First-principles data

Calculations on a vertical CdBr2/HfS3 heterostructure of monolayers with r²SCAN+rVV10 with HSE06 band edges (remark: this method failed a lab check: barrier for holes) yield a VBO (HfS3 relative to CdBr2) of 1.35 eV.

With r²SCAN, we obtain for CaPt3P (P4/nmm, #129) a D(E_F) of 0.46 per eV per atom.

With r²SCAN, we obtain for Sr2Au6ZnGe (C2/m, #12) a D(E_F) with spin-orbit interaction of 0.30 per eV per atom.

Calculations on SrCaHf3O8 (Cm, #8) with r²SCAN+D3(BJ)-ATM (remark: doubtful) yield a hole effective mass m_h* harmonically averaged over directions of 2.523 m₀.

Calculations on Ti4RhN2 (Cmcm, #63) with r²SCAN (remark: metallic, and in good metals electrons carry most of the heat) yield a Pugh's ratio B/G of 1.78, a longitudinal speed of sound of 7.90 km s⁻¹, a transverse sound velocity of 4.48 km s⁻¹, an average sound velocity of 4.98 km s⁻¹, a characteristic Debye temperature Θ of 643 K and a minimum phonon thermal conductivity of 1.8 W m-1 K-1.

Calculations on ZrTa2CN2 (I4mm, #107) with DFT-LDA (remark: doubtful: it includes the strain energy of another functional's geometry) yield a ΔE_f of -1.4 eV/atom.

With GGA-PBEsol, we obtain for cubic perovskite SrFeO3 (Pm-3m) (remark: without LO-TO splitting) a top zone-centre optical mode of 538 1/cm. When SrFeO3 (Pm-3m) is measured, the highest zone-centre phonon is 559 cm⁻¹ (cubic perovskite, 300 K, far-infrared ellipsometry).

Calculations on LaPdPt2 (R-3m, #166) with r²SCAN yield a La 5d orbital occupancy per atom of 2.0, a centroid of the occupied La 5d PDOS (E_F = 0) of -3.28 eV, a La 4f orbital occupancy per atom of 0.2, a centroid of the occupied La 4f PDOS (E_F = 0) of -2.47 eV, a Pd 4d orbital occupancy per atom of 9.3 and a centroid of the occupied Pd 4d PDOS (E_F = 0) of -2.91 eV.

Calculations on CrPS3 (C2/m) with r²SCAN yield a net magnetic moment μ of 0.6 μ_B/atom.

Calculations on amorphous Hf-Ta-Zr-La-O (cation ratio Hf:Ta:Zr:La = 70:12:10:8) with r²SCAN+rVV10 (remark: a learned potential made the glass) yield a mean Born charge of Hf of 5.02 e, a mean Born charge of La of 4.38 e, a mean Born charge of O of -2.51 e, a mean Born charge of Ta of 5.78 e and a mean Born charge of Zr of 5.07 e.

With PBE0, we obtain for Mg on In's site next to W on In's site in bixbyite In2O3 (Ia-3) a pairing energy ((Mg_In-W_In)[+2] formed from Mg_In[−1] + W_In[+3], isolated defects minus complex) of 1.27 eV.

Calculations on CoNiPt2 (P4/mmm, #123) with r²SCAN yield a V/N of 13 Å³ per atom.

With r²SCAN, we obtain for BaCaZn2Sn2 (P-3m1, #164) a bulk elastic modulus of 42 GPa.

Calculations on the (103) facet of V5GaC2 (Immm, #71) with r²SCAN yield a γ_surf of 2.6 J m-2.

Calculations on BaPd2Ga (P63/mmc, #194) with r²SCAN yield an absorption cross section per unit volume of a small sphere in water from 400 to 700 nm of 28 μm²/μm³ and an absorption cross section per unit volume of a small sphere in water from 700 to 1350 nm of 6.1 μm²/μm³.

Calculations on zinc blende BN (+3.6% strain along [001], no Poisson relaxation) with r²SCAN yield a min. optical phonon freq. at Γ (imag. as negative) of 978.2 1/cm.